Simulation summary

crystal; symmetry; system; expt.; functional; remark; volume [Å³ per atom]
Fe1 Mn1 Te2; P-4m2; -; -; r2SCAN+rVV10; -; 26.7
Ga1 Mg1; C2/m; -; Ga1 Mg1 (I41/a): volume = 19.16 Å³/atom (diffraction); vdW-DF-cx; -; 19.7
Ga2 I8 Pa1 Sr1; P2/m; -; -; r2SCAN+rVV10; -; 43.1
rock-salt CoO; Fm-3m; -1.6% biaxial strain in the (110) plane; unstrained CoO (Fm-3m): volume = 9.68 Å³/atom (diffraction); rigid-ion Morse (force field); not the ground state; 9.3
Pt3 Ti1; Pmmn; -; Pt3 Ti1 (P-3m1): volume = 14.61 Å³/atom (diffraction); r2SCAN meta-GGA; -; 15.1
Ba4ZnPu3O12; P-1; -; -; r2SCAN+U; -; 16.0
C2 Nb1 Zr2; C2/m; -; -; r2SCAN meta-GGA; -; 14.8
B12 Sc1; Fm-3m; -; volume = 7.80 Å³/atom (diffraction); DFT (PBEsol); -; 7.7
C4 Nb3 Sc1 Y1; Cm; -; -; DFT (PBEsol); -; 13.2
Bi1 Cs2 P1 Sr2; P4mm; -; -; r2SCAN meta-GGA; -; 44.6
ordered W0.75Mo0.25O3; I4mm; +2.4% uniaxial deformation along [100]; -; PET-OMAD-S (machine-learned potential); -; 14.1
N1 Np2; P-3m1; -; -; r2SCAN meta-GGA; -; 14.4
Nb2 Pd1; C2/m; -; -; DFT (PBEsol); -; 16.4
Cu1 Ir1 Zr1; Cmcm; under 20 GPa pressure; -; r2SCAN meta-GGA; -; 15.0
Ba1 Ga2 Ge1 O6; C2/c; -; -; r2SCAN meta-GGA; -; 15.3
Cu2 Si3 Sr3; Amm2; -; -; r2SCAN meta-GGA; -; 25.9